First-principles data

[r2SCAN] Ni2AuIn (space group Fm-3m): volume = 14.3 Å³ per atom
[rVV10] Ca2HFBr2 (space group P-4m2, tetragonal): volume = 20.0 Å³ per atom
[PET-MAD-S 1.6 (machine-learned potential)] ditantalum hydride (Ta2H) (space group I41/amd, tetragonal): volume = 12.7 Å³ per atom
[r2SCAN+rVV10] BiAlSe3 (space group Ama2, orthorhombic): volume = 29.2 Å³ per atom
[HSE06] CuAgCdSiSe2Te2 (space group Aem2, orthorhombic): volume = 27.0 Å³ per atom
[r2SCAN+rVV10] C6H8AgIN2 (space group P-1, triclinic): volume = 11.5 Å³ per atom; vs measured: volume = 12.27 Å³/atom (293 K, diffraction)
[r2SCAN+rVV10] molybdenum monosulfide (MoS) (space group R-3m, rhombohedral): volume = 17.9 Å³ per atom
[MACE-MPA-0 (machine-learned potential)] SrMg5P4 (space group P-3m1, trigonal): volume = 21.3 Å³ per atom
[PBEsol] aluminum phosphate (AlPO4) (space group I-4, tetragonal): volume = 15.8 Å³ per atom; vs measured: AlPO4 (P3221): volume = 12.88 Å³/atom (298 K, diffraction)
[PBEsol] Fr2CsH3 (space group I4/mmm, tetragonal): volume = 31.6 Å³ per atom
[r2SCAN] Ti3TaCo4Al4 (space group Pmm2, orthorhombic), (001)-plane biaxial strain: +1%: volume = 13.7 Å³ per atom
[r2SCAN+rVV10] Cs3Pr2NdSe6 (space group C2/m, monoclinic): volume = 34.5 Å³ per atom
[r2SCAN] TiRhSn (space group Cm, monoclinic): volume = 18.5 Å³ per atom
[r2SCAN+rVV10] PbGa2S4 (space group Fddd, orthorhombic): volume = 23.0 Å³ per atom
[r2SCAN] RbCu4Se3 (space group P4/mmm, tetragonal): volume = 20.1 Å³ per atom
[r2SCAN+rVV10] Ba3Ag2Si2Te8 (space group I-42d, tetragonal): volume = 34.2 Å³ per atom